Calculated properties

Within r²SCAN, ZrTi2Ni (space group Cmcm) is found to have an ε<sub>2</sub> at 3 eV excluding the intraband (Drude) term of 19 and an ε<sub>2</sub> at 5 eV excluding the intraband (Drude) term of 8.7. Within r²SCAN, NiPd5Pt6 (space group Immm) is found to have a site-resolved magnetic moment (Ni) of 1.22 μ_B. CaAg<sub>5</sub>Mg (space group #119) was studied in r²SCAN, where its electron-phonon resistivity at 300 K equals 7.3 μΩ cm. MgTiNi<sub>2</sub> (space group #123) was studied in r²SCAN, where its average volume per atom equals 13.8 Å3/atom. ordered Mg<sub>0.25</sub>Cd<sub>0.25</sub>Zn<sub>0.5</sub>Te<sub>0.25</sub>S<sub>0.75</sub> (space group #8) was studied in GGA-PBEsol, where its hole effective mass m<sub>h</sub>* harmonically averaged over directions equals 0.347 m_e, its shear modulus (VRH average) equals 21.65 GPa, its Young's modulus (Voigt–Reuss–Hill average) equals 57.94 GPa, its maximum zone-centre vibrational frequency of the computational cell equals 327.7 cm⁻¹, its MgCdZn<sub>2</sub>S<sub>4</sub>–MgCdZn<sub>2</sub>Te<sub>4</sub> mixing energy (P-42m endmembers as reference) equals 40.87 meV per atom and its VRH Poisson's ratio equals 0.338. CuNbS3 (space group Cmcm) was studied in r²SCAN, where its Cu-3d N(E<sub>F</sub>) per eV per Cu atom equals 0.059, its Nb-4d N(E<sub>F</sub>) per eV per Nb atom equals 0.15 and its S-3p N(E<sub>F</sub>) per eV per S atom equals 0.040. SnTaNbTe<sub>6</sub> (space group #8) was studied in r²SCAN+rVV10, where its calculated density equals 7.349 g/cm³, its ⟨d<sub>NN</sub>⟩ equals 2.845 Å, its lattice parameter a equals 13.47 Å, its lattice parameter b equals 3.508 Å, its length of lattice vector c equals 11.71 Å and its cell angle beta (conventional cell) equals 108.9 deg. Pd<sub>4</sub>CuZn<sub>3</sub> (space group #139) was studied in r²SCAN, where its ΔH<sub>f</sub> equals -0.51 eV per atom. ordered Mg<sub>0.5</sub>Hg<sub>0.5</sub>S (space group #166) was studied in WC, where its calculated minimum direct band gap equals 2.013 eV. Within G₀W₀@r²SCAN, ordered Sc<sub>0.5</sub>Al<sub>0.5</sub>N (space group #33) is found to have a calculated fundamental band gap from G₀W₀ of 4.76 eV. Within r²SCAN, marcasite-type osmium diphosphide (space group #58) (evaluated at temperature T = 600 K) is found to have an a-axis lattice thermal conductivity of a single 100 nm grain of 9.7 W/m-K, an intragranular κ<sub>lat</sub> along the b axis (grain size 100 nm) of 10 W/m-K and a c-axis κ<sub>ph</sub> within one 100 nm crystallite of 11 W/m-K. Cu2ZnSnSe4 (space group I-42m) (-1% biaxial strain in the (110) plane) was studied in r²SCAN, where its average volume per atom equals 22.8 Å3/atom. When unstrained Cu2ZnSnSe4 (I-42m) is measured, the volume is 22.93 Å³/atom (diffraction). Within r²SCAN, Er<sub>2</sub>Au (space group #62) is found to have a ΔH<sub>f</sub> of -0.76 eV per atom. V<sub>O</sub> in rhombohedral C3S (3a site (0, 0, 0.94), most favorable growth conditions for the defect) was studied in r²SCAN with HSE06 band edges (remark: further charges may be stable; The perfect crystal gains by a distortion that a defect or a carrier set off in another calculation, so it is probably unstable at 0 K, and these numbers are for the undistorted form), where its energy of defect formation with the Fermi level at the gap centre equals -1.10 eV. C on N's site next to C on N's site in β-Si3N4 (space group P63/m) was studied in PBE0, where its pairing energy (> 0 is attractive) for (C<sub>N</sub>–C<sub>N</sub>)<sup>×</sup> from C<sub>N</sub><sup>×</sup> + C<sub>N</sub><sup>×</sup> equals 2.15 eV and its pairing energy (> 0 is attractive) for (C<sub>N</sub>–C<sub>N</sub>)′′ from C<sub>N</sub>′ + C<sub>N</sub>′ equals -0.52 eV. Pd<sub>6</sub>Zn<sub>5</sub>In (space group #65) was studied in r²SCAN, where its Pd 4d orbital occupancy per atom equals 9.5, its centroid of the occupied Pd 4d PDOS (E<sub>F</sub> = 0) equals -3.39 eV, its Zn 3d orbital occupancy per atom equals 10, its centroid of the occupied Zn 3d PDOS (E<sub>F</sub> = 0) equals -7.58 eV, its In 5s orbital occupancy per atom equals 1.3 and its centroid of the occupied In 5s PDOS (E<sub>F</sub> = 0) equals -6.55 eV. Within r²SCAN, Na<sub>2</sub>UO<sub>2</sub>(P<sub>2</sub>O<sub>7</sub>) (space group #33) is found to have a bulk modulus K of 59 GPa. Within GGA-PBEsol, the La<sub>3</sub>GeS<sub>2</sub>(11-20) surface (space group #164) (film 10.6 angstroms in thickness) is found to have a specific surface energy of 1.11 J/m2. Within r²SCAN, BaRuIrO<sub>6</sub> (space group #149) is found to have a rate of change of the band gap with pressure of -6.2 meV/GPa, a calculated band-gap deformation potential dE_g/d ln V of 0.53 eV, a calculated direct-gap volume deformation potential a<sub>V</sub> of 0.13 eV, a d ln M/d ln V of 0.47 and a B of 85.4 GPa. Pd<sub>2</sub>Pt<sub>3</sub>Al<sub>3</sub> (space group #71) was studied in r²SCAN, where its hyperbolic bandwidth equals 0.00 eV and its absorptive part ε<sub>2</sub> of the interband dielectric function averaged from 800 to 2500 nm equals 35. TaNiRuPd (space group #47) was studied in r²SCAN, where its electronic density of states N(E<sub>F</sub>) with SO coupling equals 0.53 per eV per atom. Be<sub>i</sub> diffusion in zinc-blende gallium monoarsenide (q=+2) was studied in CCSD(T) embedded in RPA+ (remark: The region's orbitals weren't clearly set apart from the rest in both structures, so the two regions may not be alike), where its E<sub>mig</sub> for diffusion in three dimensions equals 0.75 eV. Within r²SCAN, KFe<sub>2</sub>S<sub>3</sub> (space group #63) is found to have a V<sub>zz</sub>(K) of 0.41 ×10²¹ V/m², a η of the EFG at K of 0.34, a magnitude of the K quadrupole coupling constant of 0.592 MHz, a highest K NQR frequency of 0.302 MHz, a V<sub>zz</sub>(Fe) of 3.01 ×10²¹ V/m² and a η of the EFG at Fe of 0.38. Within r²SCAN, Mg<sub>2</sub>InN (space group #166) is found to have a density of states at the Fermi level of 0.22 per eV per atom. Within HSE, CsCeCl<sub>5</sub> (space group #15) is found to have a calculated smallest direct band-gap energy E<sub>g</sub>,dir of 2.94 eV, a calculated band gap with SOC of 2.77 eV and a calculated direct gap E<sub>g</sub>,dir with spin-orbit coupling included of 2.79 eV. CaMnP2O7 (calcium manganese diphosphate) (space group P2_1/c) was studied in r²SCAN+U, where its distance to the convex hull equals 7 meV per atom and its calculated density equals 3.26 g/cm³. Within r²SCAN with HSE06 band edges, La<sub>Ca</sub> in ordered CaHf<sub>0.5</sub>Zr<sub>0.5</sub>O<sub>3</sub> (space group #14) (remark: further charges may be stable) is found to have an emission bandwidth at room temperature for hole capture by a center of charge 0 of 0.63 eV. Within r²SCAN, ordered Mg<sub>0.75</sub>Cd<sub>0.25</sub>Te<sub>0.5</sub>S<sub>0.5</sub> (space group #35) is found to have a calculated density of 3.702 g/cm³, a ⟨d<sub>NN</sub>⟩ of 2.576 Å, a lattice parameter a of 8.638 Å, a lattice parameter b of 8.665 Å, a length of lattice vector c of 6.049 Å and an average distance between Te and its 4 nearest neighbours of 2.764 Å. V<sub>S</sub><sup>×</sup> in calcium gallium sulfide (CaGa<sub>2</sub>S<sub>4</sub>) (space group #66) (S-rich growth conditions, 8l position at fractional coordinates 0.23, 0.92, 0) was studied in r²SCAN, where its energy of formation equals 2.89 eV. C<sub>7</sub>H<sub>10</sub>N<sub>2</sub>O<sub>2</sub> (space group #2) was studied in r²SCAN+rVV10 shifted to the HSE06 gap, where its E<sub>onset</sub> (direct absorption, α = 1/μm) equals 4.53 eV, its calculated onset energy in excess of the band gap E<sub>g</sub> equals 0.05 eV, its E<sub>onset</sub> (direct absorption, α = 10/μm) equals 4.57 eV, its direct absorption coefficient at 589 nm equals 0.00 per μm and its photovoltaic efficiency limit of a 0.5 μm film from direct optical transitions equals 0.0 %. LaAgTeS (space group #166) was studied in r²SCAN+rVV10, where its normalized first moment of the occupied Te 5s projected density of states about the VBM equals -10.83 eV, its Te 5p orbital occupancy per atom equals 4.8, its normalized first moment of the occupied Te 5p projected density of states about the VBM equals -2.29 eV, its S 3p orbital occupancy per atom equals 4.7 and its normalized first moment of the occupied S 3p projected density of states about the VBM equals -2.53 eV. Within r²SCAN+rVV10 with HSE06 band edges, As vacancy in Mg2Sn2As3P (space group C2) (site 2a at 0 0.26 0, in the growth that favours it most) is found to have an energy of defect formation with the Fermi level at the gap centre of 1.93 eV.